Sr₂Cu₃S₅ (Immm, orthorhombic) by DFT-LDA -> cell volume per atom 19.0 Å³ per atom
SrNb2O6 (P-31m), -1.6% biaxial strain in the (0001) plane by DFT (PBEsol) -> cell volume per atom 14.0 Å³ per atom [experiment: unstrained SrNb2O6 (P21/c): volume = 13.18 Å³/atom (diffraction)]